Simulation summary

## Cd4Te3Se (P-43m)
r2SCAN+rVV10 results
modulus of rigidity (G): 13.6 GPa
Young's modulus E: 37.2 GPa
negative ratio of transverse to axial strain: 0.36
theoretical density: 5.74 g/cc
hydrostatic bulk modulus: 45.1 GPa
universal anisotropy factor AU: 1.0

## Ga2BaI6 (R3)
r2SCAN+rVV10 results
modulus of rigidity (G): 4 GPa
Young's modulus E: 11 GPa

## BiBaO3 (C2/m)
r2SCAN results
modulus of rigidity (G): 44.9 GPa
Young's modulus E: 110 GPa
negative ratio of transverse to axial strain: 0.23
theoretical density: 7.72 g/cc
hydrostatic bulk modulus: 61.6 GPa
universal anisotropy factor AU: 0.59
lab value: BiBaO3 (orthorhombic): density 7.88 g/cm³

## Al4AuYGe2 (R-3m)
r2SCAN results
modulus of rigidity (G): 55.0 GPa
Young's modulus E: 137 GPa
negative ratio of transverse to axial strain: 0.25
theoretical density: 5.66 g/cc
hydrostatic bulk modulus: 91.6 GPa
universal anisotropy factor AU: 0.23

## Ti5In4Ga (P4/mmm)
r2SCAN results
modulus of rigidity (G): 62 GPa
Young's modulus E: 153 GPa

## GaCu4Ni15 (P4/mmm)
r2SCAN results
modulus of rigidity (G): 86 GPa
Young's modulus E: 227 GPa

## Mn4O7 (P-1)
r2SCAN+U results
modulus of rigidity (G): 77.5 GPa
Young's modulus E: 203 GPa
negative ratio of transverse to axial strain: 0.31
theoretical density: 5.00 g/cc
hydrostatic bulk modulus: 173 GPa
universal anisotropy factor AU: 0.67

## Ga4In2O9 (P-3c1)
r2SCAN+rVV10 results
modulus of rigidity (G): 86 GPa
Young's modulus E: 227 GPa

## IrSnAgS3 (Cmcm)
r2SCAN results
modulus of rigidity (G): 31.2 GPa
Young's modulus E: 82.6 GPa
negative ratio of transverse to axial strain: 0.33
theoretical density: 6.76 g/cc
hydrostatic bulk modulus: 76.7 GPa
universal anisotropy factor AU: 0.65

## CrFeO3 (R3c)
r2SCAN results
modulus of rigidity (G): 105 GPa
Young's modulus E: 272 GPa

## Ag2MgSiSe4 (I-42m)
r2SCAN+rVV10 results
modulus of rigidity (G): 13.7 GPa
Young's modulus E: 38.1 GPa
negative ratio of transverse to axial strain: 0.39
theoretical density: 4.89 g/cc
hydrostatic bulk modulus: 56.7 GPa
universal anisotropy factor AU: 0.45

## Zn3Cu4Mn (R-3m)
r2SCAN results
modulus of rigidity (G): 38.1 GPa
Young's modulus E: 104 GPa
negative ratio of transverse to axial strain: 0.36
theoretical density: 8.29 g/cc
hydrostatic bulk modulus: 128 GPa
universal anisotropy factor AU: 12

## Ta3VB8 (P6/mmm)
r2SCAN results
modulus of rigidity (G): 216 GPa
Young's modulus E: 520 GPa
negative ratio of transverse to axial strain: 0.20
theoretical density: 10.7 g/cc
hydrostatic bulk modulus: 286 GPa
universal anisotropy factor AU: 0.31

## Be17Nb2 (R-3m)
PBEsol results
modulus of rigidity (G): 156 GPa
Young's modulus E: 344 GPa
lab value: shear modulus 143 GPa (hR19), Young's modulus 296 GPa (polycrystal, 298 K, dynamic)

## Ni3GeB (P63/mmc)
r2SCAN results
modulus of rigidity (G): 79.2 GPa
Young's modulus E: 210 GPa
negative ratio of transverse to axial strain: 0.33
theoretical density: 8.26 g/cc
hydrostatic bulk modulus: 202 GPa
universal anisotropy factor AU: 0.42

## Co4Ni5 (I4/mmm)
r2SCAN results
modulus of rigidity (G): 91.4 GPa
Young's modulus E: 241 GPa
negative ratio of transverse to axial strain: 0.32
theoretical density: 9.22 g/cc
hydrostatic bulk modulus: 220 GPa
universal anisotropy factor AU: 2.5

## cubic spinel Zn2GeO4 (Fd-3m)
r2SCAN results
modulus of rigidity (G): 74.9 GPa
Young's modulus E: 199 GPa
negative ratio of transverse to axial strain: 0.33
theoretical density: 6.15 g/cc
hydrostatic bulk modulus: 195 GPa
universal anisotropy factor AU: 0.35
lab value: Zn2GeO4 (R-3): density 4.823 g/cm³, bulk modulus 117.8 GPa (powder, 295 K, synchrotron X-ray diffraction in a diamond anvil cell)

## CrTa2Te2Se4 (Pc)
r2SCAN+rVV10 results
modulus of rigidity (G): 21.4 GPa
Young's modulus E: 54.5 GPa
negative ratio of transverse to axial strain: 0.28
theoretical density: 7.71 g/cc
hydrostatic bulk modulus: 33.2 GPa
universal anisotropy factor AU: 3.6

## WNb2B2 (P4/mbm)
r2SCAN results
modulus of rigidity (G): 205 GPa
Young's modulus E: 496 GPa
negative ratio of transverse to axial strain: 0.21
theoretical density: 10.6 g/cc
hydrostatic bulk modulus: 285 GPa
universal anisotropy factor AU: 0.06

## SnScAuTe3 (P21/m)
r2SCAN+rVV10 results
modulus of rigidity (G): 12.6 GPa
Young's modulus E: 33.6 GPa
negative ratio of transverse to axial strain: 0.33
theoretical density: 7.40 g/cc
hydrostatic bulk modulus: 33.5 GPa
universal anisotropy factor AU: 13

## C11H6O4 (P-1)
r2SCAN+rVV10 results
modulus of rigidity (G): 6.8 GPa
Young's modulus E: 17.9 GPa
negative ratio of transverse to axial strain: 0.31
theoretical density: 1.69 g/cc
hydrostatic bulk modulus: 14.5 GPa
universal anisotropy factor AU: 4.2

## Au2PtIrLa4 (P2/m)
r2SCAN results
modulus of rigidity (G): 26.2 GPa
Young's modulus E: 69.5 GPa
negative ratio of transverse to axial strain: 0.33
theoretical density: 9.81 g/cc
hydrostatic bulk modulus: 66.9 GPa
universal anisotropy factor AU: 0.82

## Y2NiSi (P21/m)
r2SCAN results
modulus of rigidity (G): 43 GPa
Young's modulus E: 109 GPa

## Sn2PtRuNb2 (I-42d)
r2SCAN results
modulus of rigidity (G): 69.9 GPa
Young's modulus E: 185 GPa
negative ratio of transverse to axial strain: 0.32
theoretical density: 9.98 g/cc
hydrostatic bulk modulus: 173 GPa
universal anisotropy factor AU: 0.01

## In2PbK2O6 (Cmcm)
r2SCAN results
modulus of rigidity (G): 37 GPa
Young's modulus E: 96 GPa

## Ti4PdS8 (C2/m)
r2SCAN results
modulus of rigidity (G): 35.3 GPa
Young's modulus E: 89.5 GPa
negative ratio of transverse to axial strain: 0.27
theoretical density: 3.83 g/cc
hydrostatic bulk modulus: 60.7 GPa
universal anisotropy factor AU: 1.5

## W2Ba3O9 (R-3c)
r2SCAN results
modulus of rigidity (G): 25.6 GPa
Young's modulus E: 69.2 GPa
negative ratio of transverse to axial strain: 0.35
theoretical density: 7.36 g/cc
hydrostatic bulk modulus: 75.7 GPa
universal anisotropy factor AU: 4.7

## LaAg6In6 (Immm)
r2SCAN results
modulus of rigidity (G): 37.6 GPa
Young's modulus E: 97.1 GPa
negative ratio of transverse to axial strain: 0.29
theoretical density: 8.85 g/cc
hydrostatic bulk modulus: 77.5 GPa
universal anisotropy factor AU: 0.14

## InRh3Ba3 (Cmcm)
r2SCAN results
modulus of rigidity (G): 17.9 GPa
Young's modulus E: 47.7 GPa
negative ratio of transverse to axial strain: 0.34
theoretical density: 7.22 g/cc
hydrostatic bulk modulus: 47.6 GPa
universal anisotropy factor AU: 0.14

## Al4Bi2O9 (Pbam)
r2SCAN results
modulus of rigidity (G): 79 GPa
Young's modulus E: 194 GPa

## Ni6GeP2 (P-62c)
r2SCAN results
modulus of rigidity (G): 49 GPa
Young's modulus E: 135 GPa

## Hf4N3Se2 (R-3m)
r2SCAN results
modulus of rigidity (G): 77 GPa
Young's modulus E: 199 GPa